Calculated properties

Ca2ZnNSb (P4/mmm) by DFT (r2SCAN) → lowest zone-centre optic mode frequency (negative when imaginary) 43.30 cm⁻¹
Pb2GeO4 (I4/mmm, No. 139) by hybrid DFT (HSE06) → atomic volume 14 Å³/atom
cerium actinium nitride CeAc2N3 (Cmc2_1, No. 36) by DFT (r2SCAN) → valence-band separation Ev1 − Ev2 within the VBM spin channel 1.31 eV
cadmium zinc sulfide Cd2ZnS3 (Imm2, No. 44) by DFT (r2SCAN) → energy above the convex hull 12 meV atom⁻¹, atomization energy per atom 2.93 eV/atom, volumetric mass density 4.59 g/cm3
NaCN phase III, hole carriers by r2SCAN + spin-orbit coupling → thermoelectric power at 900 K and a carrier density of 1e+18 cm⁻³ 822 μV K⁻¹, thermoelectric power at 900 K and a carrier density of 1e+19 cm⁻³ 624 μV K⁻¹, thermoelectric power at 900 K and a carrier density of 1e+20 cm⁻³ 426 μV K⁻¹, thermoelectric power at 900 K and a carrier density of 1e+21 cm⁻³ 232 μV K⁻¹
Ca11Si9As16 (P1, No. 1) by DFT (r2SCAN) → electron band mass 0.74 m_e
FrH2AsO4 (Fdd2, No. 43) by DFT (r2SCAN) → avg. Bader vol. (Fr) 42.3 Å3, avg. Bader vol. (H) 1.4 Å3, avg. Bader vol. (As) 8.4 Å3, avg. Bader vol. (O) 18.9 Å3
Zn6S3Se2Te (P3m1, No. 156) by r2SCAN+rVV10 → enthalpy of formation -0.8 eV/atom
Ca5Au4Ga (P4/mmm) by DFT (r2SCAN) → ħω_p (intraband, unscreened) 6.00 eV, lowest bare plasma energy over all polarisations 5.17 eV, lowest plasmon energy ħω_pl 10.91 eV, −ε′/ε″ (633 nm) 1.5, solar absorptance of an opaque sample 28 %, T_vis of a 10 nm film 57 %
VSbO5 (Cc, No. 9) by DFT (r2SCAN) → enthalpy of formation -1.8 eV/atom
Y2AgNiO5 (C2/m) by r2SCAN+U → atomic volume 14 Å³/atom
A15 V3Ni, (321) face by DFT (r2SCAN) → surface energy per unit area 2.8 J/m^2
(O2)Zn2F5 (Cmmm) by DFT (r2SCAN) → local magnetic moment on Zn -0.05 Bohr magnetons, local magnetic moment on O 0.36 Bohr magnetons
BiSiTe3 (P-31m), (10-13) surface, ending in Te over Te, half a plane of Si2Te2, Bi, Te and Te by r2SCAN+rVV10 → mean in-plane tensile surface stress 0.2 N/m
KRhTe2 (P-3m1) by hybrid DFT (HSE06) → lowest zone-centre optic mode frequency (negative when imaginary) 88.24 cm⁻¹
beta-ZrNiH (Cmcm, No. 63) by DFT (r2SCAN) → interband contribution to ε2 at 3 eV 12, interband contribution to ε2 at 5 eV 8.6
cesium lanthanum neptunium selenide Cs3LaNp2Se6 (C2/m, No. 12) by r2SCAN+rVV10 → energy above the convex hull 1 meV atom⁻¹, atomization energy per atom 4.62 eV/atom, volumetric mass density 5.95 g/cm3, spin-orbit-corrected formation energy per atom -1.865 eV/atom
amorphous Si53Y24Zr23 oxynitride with 30% N by r2SCAN+rVV10 (remark: a learned potential made the glass) → harmonic lattice specific heat CV at 500 K 0.665 kJ/(kg K), harmonic lattice specific heat CV at 600 K 0.699 kJ/(kg K)
C16H10FNOS (P-1) by r2SCAN+rVV10 → zz component of the O electric-field-gradient tensor in its principal axis system -14.7 ×10²¹ V/m², (Vxx − Vyy)/Vzz at the O site 0.02, O quadrupolar coupling constant CQ (absolute value) 9.07 MHz, maximum oxygen nuclear quadrupole resonance (NQR) frequency 2.72 MHz, zz component of the N electric-field-gradient tensor in its principal axis system -7.75 ×10²¹ V/m², (Vxx − Vyy)/Vzz at the N site 0.38
titanium iridium telluride Ti2IrTe6 (C2/m, No. 12) by r2SCAN+rVV10 → N_3d(EF) of Ti in states/(eV·Ti atom) 0.43, N_5d(EF) of Ir in states/(eV·Ir atom) 0.17, N_5s(EF) of Te in states/(eV·Te atom) 0.004, N_5p(EF) of Te in states/(eV·Te atom) 0.20
Sc4Mg3Ni (P4/mmm), (100) surface, ending in 4 Sc over Mg3Ni by DFT (r2SCAN) → vacuum work function 3.2 eV
Mn-Ir-Ga compound MnIr6Ga5 (Immm, No. 71) by DFT (r2SCAN) → Ga 4p orbital occupancy per atom 2.2, mean energy of the filled gallium 4p states measured from the Fermi level -5.43 eV
Hf-Cu-Bi compound HfCuBi (I4/mmm, No. 139) by r2SCAN+rVV10 → volume-specific absorption cross-section σ_abs/V of a small sphere in H₂O (400–700 nm) 12 μm²/μm³, volume-specific absorption cross-section σ_abs/V of a small sphere in H₂O (700–1350 nm) 4.0 μm²/μm³
lithium cobalt arsenide LiCoAs (P4/nmm, No. 129) by DFT (r2SCAN) → avg. Bader vol. (Li) 3.6 Å3, avg. Bader vol. (Co) 12.6 Å3, avg. Bader vol. (As) 26.8 Å3
Zr3GeB (Cmcm, No. 63) by DFT (r2SCAN) → volume-specific absorption cross-section σ_abs/V of a small sphere in H₂O (400–700 nm) 15 μm²/μm³, volume-specific absorption cross-section σ_abs/V of a small sphere in H₂O (700–1350 nm) 5.9 μm²/μm³
karelianite (V2O3) by DFT (PBE) → vL 8.16 km s⁻¹, vT 4.38 km s⁻¹, Debye temperature TD 674 K; vs experimental value: longitudinal speed of sound = 7.517 km/s (α-Al2O3 type (trigonal), single crystal, 273 K, Hill average, ultrasonic pulse), transverse speed of sound = 4.058 km/s (α-Al2O3 type (trigonal), single crystal, 273 K, Hill average, ultrasonic pulse), Debye temperature = 580 K
cadmium sulfide CdS (P6_3mc, No. 186), cadmium interstitial, growth conditions most conducive to defect formation by r2SCAN+rVV10 with HSE06 band edges → formation energy with the Fermi level at midgap 0.76 eV
B1 LiH by hybrid DFT (HSE06) (remark: of the electrons alone, at long wavelengths) → optical refractive index 2.00, birefringence Δn 0.000; vs experimental value: refractive index = 1.9847 (at 589.2 nm, 298 K, prism refraction)
cesium silver chloride Cs5AgCl4 (I4/mmm, No. 139), uniaxial [001] strain of +1.6% by DFT (PBEsol) → lowest zone-centre optic mode frequency (negative when imaginary) 16.29 cm⁻¹
Ca3Fe2Ga2O10 (Pc) by hybrid DFT (HSE06) → computed direct gap Eg^dir 1.56 eV
Fe-Pt compound Fe2Pt5 (C2/c, No. 15) by DFT (r2SCAN) → Fe-site μ_spin magnitude (incl. SOC) 3.42 Bohr magnetons, total spin moment M_spin with spin–orbit coupling (SOC) 8.33 μB per formula unit
scandium chromium nickel carbide Sc2Cr4Ni3C3 (C2/c, No. 15) by DFT (r2SCAN) → C 2p orbital occupancy per atom 3.2, mean energy of the filled carbon 2p states measured from the Fermi level -4.37 eV